Calculations on Al2InP2N (space group No. 119) with PET-OMAD-S (machine-learned potential) yield a lowest optical phonon at the zone centre (negative if imaginary) of 55.91 cm⁻¹.
Calculations on a two-dimensional (2D) nanosheet of alpha-PbO (space group No. 129) (4L) with rev-vdW-DF2 yield a cleavage energy of 0.3 J/m².
With DFT (r2SCAN), we obtain for Ba4O3Cl2 (space group No. 164) a density of 4.47 g/cm³, an energy above competing phases of 65 meV/atom and a cohesive energy of 4.93 eV/atom.
Calculations on cubic SnMg2 ((001)-plane biaxial strain: +2%, cell clamped out of plane) with DFT (PBEsol) yield a density of states within about 0.2 eV of the Fermi level of 0.095 states/eV per atom, an energy relative to the unstrained cell of 6.260 meV/atom and a mean in-plane stress, positive in tension of 1.859 GPa.
Calculations on MoTh2C2 (space group No. 139) with DFT (r2SCAN) yield a volume of 19 Å³ per atom.
With PBE+D3, we obtain for In2PSb (space group P-4m2) a shear modulus (Hill average) of 23.69 GPa, a Young's modulus (Hill average) of 61.18 GPa, an elastic constant C11 of 85.99 GPa, an elastic constant C12 of 22.69 GPa, an elastic constant C13 of 38.01 GPa and an elastic constant C33 of 70.18 GPa.
Calculations on hcp Cd with DFT (r2SCAN) yield a density of states within about 0.2 eV of the Fermi level of 0.205 states/eV per atom, a mean Fermi velocity of 14.98 10⁵ m/s, a Drude plasma energy (mean over directions) of 7.958 eV, a Drude plasma energy (in the basal plane) of 7.849 eV, a Drude plasma energy (along c) of 8.170 eV and a resistivity times mean free path, ρλ (mean over directions) of 12.47 10⁻¹⁶ Ω m².
With DFT (PBE), we obtain for Ru2LuSi2 (space group No. 139) a density of states within about 0.2 eV of the Fermi level of 0.514 states/eV per atom.
With phonons alone in PBEsol, at 300 K, we obtain for Li2IrPt (space group Imm2) a mean free path of electrons at 300 K of 13.0 nm.
With Boltzmann equation in PET-MAD (on a structure that the potential relaxed and DFT didn't), we obtain for zinc-blende MgTe (temperature: 300) a free path beyond which half of the heat is carried at 300 K by the Boltzmann equation in a learned potential of 181.5 nm.
Calculations on Be2Mn (space group No. 194) with DFT (r2SCAN) yield a volume of 9 Å³ per atom.
With DFT (r2SCAN), we obtain for NbSiC (space group No. 129) a volume of 12 Å³ per atom.
Calculations on WTaGe (space group No. 156) with DFT (PBE) yield a resistivity times mean free path, ρλ (in the basal plane) of 14.20 10⁻¹⁶ Ω m² and a resistivity times mean free path, ρλ (along c) of 12.73 10⁻¹⁶ Ω m².
With DFT (r2SCAN), we obtain for HgSiF6 (space group No. 148) a volume of 12 Å³ per atom.
Calculations on InSb2S4Cl (space group C2/m) with HSE06+D3 yield a net moment of 0.0 μB per atom.
With DFT (PBE), we obtain for Sn3Ir3YLa2 (space group No. 38) a net moment of 0.0 μB per atom.
Calculations on Rb3Sb2Br9 (space group P-3m1) with the RPA on the volume (on PBEsol's orbitals) yield a volume by the RPA of 35.46 Å³ per atom. In experiments on it, the volume is 37.89 Å³/atom (diffraction).
With DFT (r2SCAN), we obtain for BiYBa2O6 (space group No. 148) an electron self-trapping energy of 0.53 eV and a depth of the self-trapped electron's level of 1.45 eV.
Calculations on ReCrSr2O6 (space group No. 87) with r2SCAN+rVV10 yield a volume of 12 Å³ per atom.
Calculations on cubic BaCl2 (space group No. 225) with DFT (r2SCAN) yield a volume of 33 Å³ per atom. In experiments on BaCl2 (Fm-3m), the volume is 32.95 Å³/atom (diffraction).
Calculations on Ga12Sr2Li5 (space group No. 166) with DFT (r2SCAN) yield a volume of 18 Å³ per atom.
With a calculation of effective masses (r2SCAN on HSE06's structure, without spin-orbit coupling), we obtain for AlHg2PSe2 (space group No. 9) a hole mass in the lightest direction of 0.26 mₑ, a hole mass in the heaviest direction of 1.35 mₑ, a holes' distance to the next band at their edge of 0.10 eV, an electrons' least distance to the next band, among the states near their edge of 0.87 eV, a holes' least distance to the next band, among the states near their edge of 0.03 eV and a mean mass of the heavier carrier in r2SCAN of 0.54 mₑ.
With DFT (PBEsol), we obtain for Ga2Co3Mn3N2 (space group No. 47) ((100) plane strained biaxially by -2%) a volume of 10 Å³ per atom.
Calculations on NaF3 (space group R-3m) with DFT (r2SCAN) yield a density of 2.19 g/cm³, an energy above competing phases of 39 meV/atom and a cohesive energy of 2.39 eV/atom.
Calculations on MoVGe4 (space group No. 11) with DFT (PBE) yield a density of states within about 0.4 eV of the Fermi level of 0.453 states/eV per atom.
Calculations on In2RhLi (space group No. 225) with r2SCAN+rVV10 yield a volume of 17 Å³ per atom.
Calculations on ZrFe2Ge2 (space group I4/mmm) with DFT (r2SCAN) yield a density of 7.51 g/cm³, a cohesive energy of 4.91 eV/atom and a states at Fermi level of 0.275 per eV per atom.
Calculations on LaSrTe2 (space group No. 166) with DFT (PBE) yield a net moment of 0.0 μB per atom.
With RPBE, we obtain for the (11-2) surface of W4MoC5 (space group C2) (remark: on the W4Mo side of (11−2), nearest to W) a barrier to splitting gaseous N2 in RPBE of 0.11 eV, a barrier to splitting adsorbed N2 in RPBE of 1.05 eV, a transition-state energy for splitting N2 in RPBE of 0.00 eV and an energy of N2's fragments side by side in RPBE of -1.52 eV.
Calculations on La4AuO4I3 (space group Amm2) with rev-vdW-DF2 yield an energy of formation of -2.7 eV per atom.
With PET-MAD-S 1.6 (machine-learned potential), we obtain for a neutral H interstitial in AlGaNAs (space group No. 156) (36 atoms per supercell, pure elements as reference) a defect formation energy of 0.0 eV.
Calculations on TiYGe (space group No. 129) with DFT-LDA (remark: doubtful: the average over energy may be far from the value at the Fermi level itself, and can even change the other way) yield a density of states within about 0.2 eV of the Fermi level of 1.076 states/eV per atom.